First-principles data

formula & symmetry & case & method & remark & result & experimental value \\
\hline
CaAu$_{8}$ & I4/mmm & - & DFT (r2SCAN) & - & mean Ca Bader volume 11.4 Å3; mean Au Bader volume 19.2 Å3 & - \\
Rb$_{2}$TaSI$_{5}$ & I4mm & with the lattice vectors of Rb$_{2}$TaSBr$_{5}$ & DFT (PBEsol) & - & lowest q = 0 optical phonon frequency ν$_{opt}$ (minus sign if imaginary) -35.41 cm-1 & - \\
Sc$_{6}$AuSb$_{2}$ & P-62m & - & DFT (r2SCAN) & - & number of 5p electrons per antimony atom in filled states 4.1; Sb 5p-band center vs. E$_{F}$ (occupied states) -3.47 eV & - \\
stannite Cu$_{2}$CdSiTe$_{4}$ & - & CB electrons & HSE06 + SOC & - & Seebeck coefficient (1e+18 cm⁻³ doping, 300 K) -389 uV/K; Seebeck coefficient (1e+19 cm⁻³ doping, 300 K) -201 uV/K; Seebeck coefficient (1e+20 cm⁻³ doping, 300 K) -66 uV/K & - \\
PtTe & P6$_{3}$/mmc & - & CHGNet 0.3.0 (machine-learned potential) & - & cell volume per atom 22.3 Å³ per atom & volume 19.93 Å³/atom (diffraction) \\
TiTaCAs & P-6m2 & - & DFT (r2SCAN) & - & partial DOS of Ti 3d states at E$_{F}$ per eV and Ti atom 0.37; partial DOS of Ta 5d states at E$_{F}$ per eV and Ta atom 0.36; partial DOS of C 2p states at E$_{F}$ per eV and C atom 0.032; partial DOS of As 4s states at E$_{F}$ per eV and As atom 0.009; partial DOS of As 4p states at E$_{F}$ per eV and As atom 0.049 & - \\
a-Si–N–O (40 at.% Si, 40 at.% N and 20 at.% O) & - & S atom occupying a N site, mean value for the sites sampled & hybrid DFT (HSE06) & this method failed its lab check in oxides; a learned potential made the glass & effective correlation energy U for charge state 0 -1.16 eV & - \\
Cu$_{15}$AuAl$_{4}$ & P4/mmm & - & DFT (r2SCAN) & - & unscreened Drude plasma frequency ħω_p 7.71 eV; lowest unscreened intraband plasma energy over electric-field directions 7.35 eV; lowest bulk plasmon energy 12.49 eV; plasmonic FOM (−Re ε/Im ε) at 633 nm 3.0; solar absorptivity of the opaque material 21 %; VLT (10 nm film) 49 % & - \\